With derived from a Pourbaix diagram (r2SCAN, with tabulated energies of ions and oxides), we obtain for cubic CaNi3Mn4O12 (space group No. 204) a largest driving force per Mn atom to decompose in water at pH 14 from 0.6 to 1.5 V of 1.11 eV.